Computed values

SnGeO4 in I41md, Sn vacancy by r2SCAN with HSE06 band edges -> ZPL position for electron capture by a center of charge +1 1.69 eV, lattice reorganization energy λ (e⁻ capture, initial q = +1) 0.69 eV, average vibrational quantum for electron capture by a centre of charge +1 73 meV, lower limit of the Huang-Rhys parameter for electron capture at q = +1 9.4, classical electron capture barrier for charge state +1 0.36 eV, peak emission energy Eem for electron capture at charge +1 (if radiative) 1.00 eV
K4V2O3(SO4)4 in P-1 by r²SCAN -> average QTAIM atomic volume of K 20.6 Å³, average QTAIM atomic volume of V 6.8 Å³, average QTAIM atomic volume of S 3.7 Å³, average QTAIM atomic volume of O 17.0 Å³
Sc3Ti in P63/mmc by r²SCAN -> real part ε1 of the complex permittivity for 633 nm light -0.57, ε2 at 633 nm 23
Li2ThN2 in P-3m1 by r2SCAN+D4 -> D_calc 7.06 g/cm3, energy above the convex hull of competing phases -113 meV per atom; vs observed: Li2ThN2 (P-3): density = 6.95 g/cm³ (X-ray density)
Ti4V3Mn5 in Amm2 by r²SCAN -> Ti 3d PDOS at EF (states/eV/Ti atom) 0.40, V 3d PDOS at EF (states/eV/V atom) 0.43, Mn 3d PDOS at EF (states/eV/Mn atom) 0.40
NbOI2Cl in C2 by r2SCAN+rVV10 -> mh* along b 1.1 m₀, hole effective mass at 13° from the normal to the ab plane 5.3 m₀, mh at 13° to [100] 17 m₀
RuRh3Al4 in Pmmm by r²SCAN -> 4d orbital population per Ru atom (occupied states) 7.7, EF-referenced center of mass of the occupied Ru 4d partial DOS -2.35 eV, 4d orbital population per Rh atom (occupied states) 8.5, EF-referenced center of mass of the occupied Rh 4d partial DOS -3.16 eV, 3p orbital population per Al atom (occupied states) 2.0, EF-referenced center of mass of the occupied Al 3p partial DOS -4.30 eV
lithium caesium sulphate in Pnma by PBE+D3 -> volume 16.3 Å^3/atom; vs observed: volume = 16.25 Å³/atom (diffraction)
antiperovskite Ca3SnO in Pm-3m by B1WC -> volume 21.8 Å^3/atom; vs observed: volume = 22.59 Å³/atom (diffraction)
La2Y2Sn2O in I4/mmm by GAM -> D(E) averaged from about 0.4 eV below to about 0.4 eV above EF 1.012 states/eV per atom
delta-uranic oxide by r2SCAN + spin-orbit coupling (remark: The undoped crystal's own electrons and holes change the coefficient by 10 μV/K or more up to 10¹⁸ per cm³ at 900 K, and the second set's often at heavier doping and lower temperature too. Those values hang on the gap, and on giving electrons and holes the same relaxation time. r2SCAN usually makes a gap too narrow. HSE06 gives these bands a gap of 2.39 eV) -> Seebeck coefficient at zero doping and T = 600 K 711 μV K⁻¹, Seebeck coefficient at zero doping and T = 900 K 529 μV K⁻¹
melt-quenched amorphous ZnO-GeO2-SnO2 (30 mol% GeO2 and 16 mol% SnO2, balance ZnO) by r2SCAN+rVV10 (remark: a learned potential made the glass) -> material density 5.41 g/cm3
TaMnRu2 in Fm-3m by r²SCAN -> 5d orbital population per Ta atom (occupied states) 3.8, EF-referenced center of mass of the occupied Ta 5d partial DOS -3.12 eV, 3d orbital population per Mn atom (occupied states) 5.5, EF-referenced center of mass of the occupied Mn 3d partial DOS -2.84 eV, 4d orbital population per Ru atom (occupied states) 7.4, EF-referenced center of mass of the occupied Ru 4d partial DOS -2.70 eV
germanium disulphide in P42/nmc, hole carriers by HSE06 + spin-orbit coupling -> Seebeck coefficient at 600 K and a carrier concentration of 1e+18 cm⁻³ 761 μV K⁻¹, Seebeck coefficient at 600 K and a carrier concentration of 1e+19 cm⁻³ 562 μV K⁻¹, Seebeck coefficient at 600 K and a carrier concentration of 1e+20 cm⁻³ 364 μV K⁻¹, Seebeck coefficient at 600 K and a carrier concentration of 1e+21 cm⁻³ 169 μV K⁻¹
Cu2SiTe3 in Fdd2 by r2SCAN+rVV10 -> effective mass of holes in the a direction 0.32 m₀, effective mass of holes in the c direction 0.34 m₀, mh* along b 0.64 m₀
Ba3LaInO6 in R-3c, calculated at 600 K by r²SCAN -> phonon frequency below which 50% of the heat is carried for a grain size of 100 nm 58 cm-1, phonon frequency below which 90% of the heat is carried for a grain size of 100 nm 218 cm-1
C12H25Cl3CuN4 in R3 by r2SCAN+rVV10 -> electric field gradient (EFG) Vzz at copper nuclei 18.6 ×10²¹ V/m², electric field gradient asymmetry η at the copper nucleus 0.00, absolute value of eQV_zz/h at the copper nucleus 98.9 MHz, maximum copper nuclear quadrupole resonance (NQR) frequency 49.5 MHz, electric field gradient (EFG) Vzz at chlorine nuclei 9.68 ×10²¹ V/m², electric field gradient asymmetry η at the chlorine nucleus 0.21
Cs4PrAc3O8 in R-3m by r²SCAN -> volume 22.4 Å^3/atom
auric bromide in P21/c by RS-DDH -> computed electronic band gap 1.32 eV
RbNaPaBr6 in P-31c by r2SCAN+rVV10 -> nearest-neighbour bond length d(Pa–Br) 2.81 Å, nearest-neighbour bond length d(Na–Br) 2.94 Å, nearest-neighbour bond length d(Rb–Br) 3.36 Å
C9H13Cl3N2O in P-1 by r2SCAN+rVV10 -> hole effective mass at 7° from [111] 39 m₀
LaIr2GaSi in I4mm by r²SCAN -> Fermi-level density of states 0.45 per eV per atom
RbGdO2 in R-3m, calculated at 300 K by r²SCAN -> ω at 50% κph accumulation 81 cm-1, ω at 90% κph accumulation 159 cm-1
Bi5InO6(NO3)4F2 (001) in P2 by HSE06, as a correction to r2SCAN+rVV10 -> HSE06 depth of the valence band maximum below the vacuum level 8.98 eV, surface hybrid-functional (HSE06) electron affinity at the most stable facet 5.14 eV